Computed values

At the r2SCAN meta-GGA level, SrGeRuO6 (P-31c) shows an electron DOS mass mde of 10 m_0, an effective conduction band density of states (300 K) of 7.9e+20 cm^-3, an energy difference from the first conduction band to the next with the same spin of 0.03 eV, a hole eff. mass of 7.4 m_0, a hole DOS effective mass of 9.0 m_0 and a VB effective density of states at 300 K of 6.8e+20 cm^-3.
At the r2SCAN meta-GGA level, InLa2Si3Zn4 (P-4m2) shows a reflectance trough wavelength of 410 nm and a reflectance at the local minimum of the reflection spectrum of 55 %.
According to r2SCAN+U, CoMnSc2O6 (P21/c) (remark: without LO-TO splitting) has a highest Γ-point phonon frequency of 664 1/cm.
At the DFT (PBEsol) level, Pt2ScZn3 (P6/mmm) (+1% (0001) biaxial strain, out-of-plane dimension fixed) shows a density of states within about 0.2 eV of the Fermi energy of 0.555 states/eV per atom, a strain energy per atom of 3.116 meV atom⁻¹ and a mean biaxial stress (tension positive) of 3.018 GPa.
At the r2SCAN meta-GGA level, C2N4Ti9 (P-3c1) shows a modulus of rigidity of 122 GPa and a Young's modulus of 312 GPa.
According to r2SCAN meta-GGA, AgGaY (C2/m) has an imaginary part of the interband dielectric function at 3 eV of 8.7 and an imaginary part of the interband dielectric function at 5 eV of 8.4.
According to r2SCAN+rVV10, Br4HfI2K2 (I4/mmm) has an electron effective mass m* of 1.30 m_0.
According to r2SCAN meta-GGA, IrNiTa4 (I422) has a principal EFG component Vzz at the Ta site of -9.35 ×10²¹ V/m², a (Vxx − Vyy)/Vzz at the Ta site of 0.86, a Ta NQCC (absolute value) of 717 MHz, a position of the highest-frequency peak in the tantalum NQR spectrum of 141 MHz, a principal EFG component Vzz at the Ni site of 0.49 ×10²¹ V/m² and a (Vxx − Vyy)/Vzz at the Ni site of 0.00.
At the r2SCAN+SOC level, CrNaO4Sr (P21/m) shows a spin magnetization μ₀M of 0.11 T.
At the r2SCAN+rVV10 level, Hf2K2S5 (C2/c) shows an effective mass of holes at 15° to the a-axis of 1.7 m_0, a hole eff. mass (b direction) of 2.8 m_0 and a hole effective mass at 15° from the c* axis of 5.0 m_0.
According to r2SCAN meta-GGA, CrGa6La2 (Fm-3m) has a 11 component of the elastic stiffness tensor in Voigt notation of 159 GPa, a 12 component of the elastic stiffness tensor in Voigt notation of 27.0 GPa and a 44 component of the elastic stiffness tensor in Voigt notation of 31.4 GPa.
According to r2SCAN meta-GGA, La2PdZn2 (C2/m) has an imaginary part of the interband dielectric function at 0.5 eV of 96, an imaginary part of the interband dielectric function at 0.75 eV of 60, an imaginary part of the interband dielectric function at 1 eV of 45, an imaginary part of the interband dielectric function at 1.25 eV of 35, an imaginary part of the interband dielectric function at 1.5 eV of 27 and an imaginary part of the interband dielectric function at 2 eV of 16.
At the r2SCAN+rVV10 level, AlBr3 (C2/m) shows an atomic volume of 26.9 Å³/atom. When AlBr3 (P21/c) is measured, the volume is 34.16 Å³/atom (293 K, diffraction).
According to r2SCAN meta-GGA, I5K2P (I4mm) has an atomic volume of 43.7 Å³/atom.
At the r2SCAN meta-GGA level, TmNi4B (P6/mmm) shows an optical dielectric constant (real part, 633 nm) of -5.4 and an imaginary permittivity ε″ at 633 nm of 26.
At the r2SCAN meta-GGA level, the (100) surface of CsB9H14 (P-1) (ending in H (out of CsH) over half a plane of H, half a plane of H, Cs (out of CsH) and B, from the bulk band edges) shows a surface EA of 1.75 eV.